Calculated properties

Experimentally, KBiS2 (R-3m) has a band gap of 1.55 eV (powder, diffuse reflectance). When beta-KBiS2 is calculated with HSEsol, the calculated band gap is 2.05 eV. We ran PBE+D3(BJ) on Te substituting for Cl (site 2 of 2) in Mg4AsCl5 in P31m (1 in 15) (remark: doubtful: it includes the strain energy of another functional's geometry) and found that its substitutional energy is 3.29 eV.